Calculated properties

Compound; Space group; System; observed; Theory; Volume per atom [Å3/atom]
YAlO3 (yttrium orthoaluminate); #155; -; YAlO3 (P63/mmc): volume = 12.34 Å³/atom (diffraction); DFT-r2SCAN; 11
MgZn2SSe2; #8; -; -; PET-MAD-S 1.6 (machine-learned potential); 23
NbIrB3; Cmcm; -; -; DFT-r2SCAN; 10
Cr3FePd12; #123; -; -; DFT-r2SCAN; 15
SnSbO2I; #107; -; -; revTPSS; 20
W5Al2C3; #166; -3% biaxial strain in the (11-20) plane; -; DFT-r2SCAN; 12
Ni2Sn3; P63/mmc; -; -; DFT-PBEsol; 18
Sc2ZrCo9; #166; -; -; DFT-r2SCAN; 13
cubic perovskite BaNbO3; Pm-3m; at 3 GPa; BaNbO3 (Pm-3m) at ambient pressure: volume = 13.18 Å³/atom (diffraction); SCAN; 14
BaSr2AlO4F; I4/mcm; -; -; DFT-r2SCAN; 15
Ba2Pd3AuIn4; P-4m2; -; -; DFT-r2SCAN; 25
Sn3GeS2Se6; P3m1; -2.4% uniaxial strain along [1-100]; -; SevenNet-0+D3(BJ) (machine-learned potential); 24
DyMn2Si2; #139; -; -; DFT-r2SCAN; 16
RhCuAl3; #107; -; -; BEEF-vdW; 14
InB3P2Sb2; #5; -; -; SG4; 17
ZrRhPtPd; Pmmm; -; -; DFT-PBEsol; 15
HfWSi; #129; -; -; DFT-r2SCAN; 17
Ba2PaN3; #12; -; -; DFT-r2SCAN; 19
RbLiPtF6; P-31m; -; -; AM05; 16
Ti2Zr3WC3; #156; -; -; DFT-r2SCAN; 15
AgCd2InS4; #121; at 3 GPa; -; DFT-r2SCAN; 24
InAg2Sb; #166; -; -; DFT-r2SCAN; 22
defect chalcopyrite cobalt thiogallate; -; -; -; DFT-r2SCAN; 21
Cd2Zn4S2TeSe3; #8; -1% uniaxial strain along [001]; -; DFT-PBEsol; 24